Simulation summary

According to r2SCAN+rVV10, Y2S3 [Ia-3] has a modulus of rigidity of 27.7 GPa, an E-modulus of 73.5 GPa, a lateral contraction ratio ν of 0.32, a density ρ of 3.59 g/cm3, a K of 69.9 GPa and an elastic anisotropy index Aᵁ of 0.03. In experiments on Y2S3 (δ, P21/m), the density is 3.87 g/cm³.
According to r²SCAN, O4Rb2Re [C2/m, monoclinic] has an energy offset ΔE to the next same-spin valence band of 0.02 eV.
At the r²SCAN level, bixbyite In2O3 (biaxially strained by +2.4% in the (001) plane) shows a calculated VBM–CBM gap of 1.46 eV. Experimentally, unstrained In2O3 (cubic, Ia-3) has a band gap of 2.8 eV.
According to derived from AMSET without the carriers' screening of phonons (r2SCAN's bands fitted to HSE06's, with spin-orbit coupling), and from the phonons' Boltzmann equation (r2SCAN), InLaO3 [P63cm, hexagonal] has a maximum n-type thermoelectric figure of merit at 900 K (κ_L scaled from 300 K) of 0.0512.
At the r²SCAN level, the (110) face of B4CrPr [Pbam, orthorhombic] (terminated by PrB over B) shows a tensile surface stress τ averaged over in-plane directions of 2.3 N/m.
According to GGA-PBEsol, Cu substituting for Ag in RhPtAg [P4/nmm] (12.5% Cu) has a N(E) within ~0.4 eV of E_F of 0.936 states/eV per atom.
At the HSE level, Al7As5Sb2 [R3m, rhombohedral] (remark: without LO-TO splitting) shows an ω_max(Γ) of 388 cm^-1.
At the r2SCAN+rVV10 level, RbTl2HCl4 [Fmm2] shows an E_f of -1.27 eV atom⁻¹.
At the r²SCAN level, AgIn4Se5 [I4/m, tetragonal] shows an E_f of -0.54 eV atom⁻¹.
At the r2SCAN+D3 level, a-Se-Sb-Ge-Te (25 at.% Sb, 22 at.% Ge and 20.7 at.% Te, balance Se) (remark: a learned potential made the glass) shows an energy of formation (E_form) of -0.073 eV atom⁻¹.
At the r2SCAN+rVV10 level, C12H17NO3 [P-1, triclinic] shows an electron effective mass of 2.70 m_e.
At the r2SCAN+U+rVV10 level, CrI6Sb [C2, monoclinic] shows an E_f of -0.45 eV atom⁻¹.
According to r²SCAN, CHf2Mg [P63/mmc, hexagonal] (remark: metallic, and in good metals electrons carry most of the heat) has an electronic thermal conductivity LσT at 300 K (Wiedemann–Franz) of 37 W/(m·K), a B/G of 1.98, a speed of longitudinal sound waves of 4.44 km/s, a transverse sound velocity of 2.44 km/s, an average speed of sound of 2.72 km/s, a θ_D of 308 K and a minimum phonon thermal conductivity of 0.75 W/(m·K).
According to r²SCAN, rutile HfO2 [P42/mnm] has a calculated minimum vertical gap between the valence and conduction bands of 4.53 eV and a bandgap calculated with spin–orbit coupling (SOC) of 4.52 eV. Experiment gives HfO2 (monoclinic, P21/c) a band gap of 5.54 eV (single crystal, optical measurement quoted from earlier work). Experiment gives HfO2 (phase not stated) a smallest direct gap of 5.9 eV.
According to r²SCAN, the F–N complex (F_{i}–N_{O}) in GaInO4Zn [P2/m, monoclinic] (chemically ordered alloy) (remark: N_O–F_i(+1) can rearrange into a lower defect; the host may rearrange around N_O–F_i(+1); N_O–F_i can rearrange into a lower defect; the host may rearrange around N_O(+2); F_i can rearrange into a lower defect) has an association energy (N_{O}^•• + F_{i}′ → (N_{O}-F_{i})^•, positive = bound) of 2.38 eV.
According to r2SCAN+rVV10, Bi2HgSn2 [P4/mbm, tetragonal] has a density of states at the Fermi energy of 0.44 per eV per atom.
According to r²SCAN, HfNb3Co8 [R3m] has an absolute value of the spin moment μ_S at the Hf site (SOC included) of 0.22 Bohr magnetons and a total spin mag. moment incl. SO coupling of 11.69 μB per formula unit.
At the HSE06+D3 level, InS [R-3m] (+1.5% shear strain between [11-20] and [0001]) (remark: without LO-TO splitting) shows an ω_max(Γ) of 296 cm^-1. As measured, unstrained InS (Pnnm) has a highest zone-centre phonon of 317.6 cm⁻¹ (single crystal, 300 K, Raman scattering).
According to r2SCAN+rVV10, amorphous La61Al39 oxynitride with 49% N (remark: a learned potential made the glass) has an electronic contribution to the dielectric constant of 5.10 and a static dielectric constant of 24.4.
At the r2SCAN+rVV10 with HSE06 band edges level, P-4m2 CdZnTe2(100) [zincblende (110)] on F-43m AlAs(110) shows a valence band lineup (CdZnTe2 measured from AlAs) of 0.37 eV and a conduction band lineup (CdZnTe2 measured from AlAs) of -0.08 eV.
At the r²SCAN level, Fe2Ga3Mn4 [I4/mmm, tetragonal] shows an E_f of -0.11 eV atom⁻¹.
At the HSE level, IrO7Pr3 [Cmcm, orthorhombic] (remark: 4f moments left out) shows a size of the largest magnetic moment inside any iridium atomic sphere of 0.92 Bohr magnetons and a size of the largest magnetic moment inside any oxygen atomic sphere of 0.13 Bohr magnetons.
According to SCAN, Sc4Ge2Sb [I-42d] has a N(E) within ~0.4 eV of E_F of 0.720 states/eV per atom.
According to r2SCAN + SOC, electrons in TiSnF6 [C2/c] (remark: The electrons are so heavy that they may hop rather than move in bands, which the calculation assumes) has a thermoelectric power at 900 K and a carrier density of 1e+18 cm⁻³ of -887 uV/K, a thermoelectric power at 900 K and a carrier density of 1e+19 cm⁻³ of -689 uV/K, a thermoelectric power at 900 K and a carrier density of 1e+20 cm⁻³ of -490 uV/K and a thermoelectric power at 900 K and a carrier density of 1e+21 cm⁻³ of -292 uV/K.
At the r2SCAN+U level, Fe2Mo3NaO12 [P-1, triclinic] shows an average Bader volume of Na of 9.1 Å3, an average Bader volume of Fe of 8.5 Å3, an average Bader volume of Mo of 11.0 Å3 and an average Bader volume of O of 16.5 Å3.
At the r2SCAN+rVV10 with HSE06 band edges level, a film of cubic HfO2 (110) on AlGaN2 (100) [wurtzite (11-20)], lattice match 2 shows a valence band lineup (HfO2 measured from AlGaN2) of -1.53 eV and a conduction band lineup (HfO2 measured from AlGaN2) of -0.485 eV.
At the r²SCAN level, Ba3Ga3NbSi2O14 [P321] (at 300 K) shows a phonon frequency below which 50% of the heat is carried of 46 cm^-1 and a phonon frequency below which 90% of the heat is carried of 159 cm^-1.
According to r2SCAN+rVV10, NdBr2Cl [Cmcm] has a nearest-neighbour bond length d(Nd–Cl) of 2.76 Å and a nearest-neighbour bond length d(Nd–Br) of 3.02 Å.
According to MACE-MPA-0 (machine-learned potential), In2Ga3As3Sb2 [R3m] (remark: without LO-TO splitting) has an ω_max(Γ) of 233 cm^-1.
According to r2SCAN+rVV10, B (10-11) with a cubic CuI (111)B overlayer, lattice match 2 has a minimum distance across the interface d_min of 2.05 Å and an interfacial dipole energy of -0.233 eV.
At the r²SCAN level, Ca6HfO8 [Fm-3m, cubic] shows a hafnium 5d occupation number per atom of 1.8, a centre of gravity of the occupied Hf 5d states with respect to the top of the valence band of -2.25 eV, an oxygen 2p occupation number per atom of 5.3 and a centre of gravity of the occupied O 2p states with respect to the top of the valence band of -1.21 eV.
According to PET-MAD-S 1.6 (machine-learned potential), Ag4Sc5Sn [P4/mmm, tetragonal] has a volume of 20.5 A^3/atom.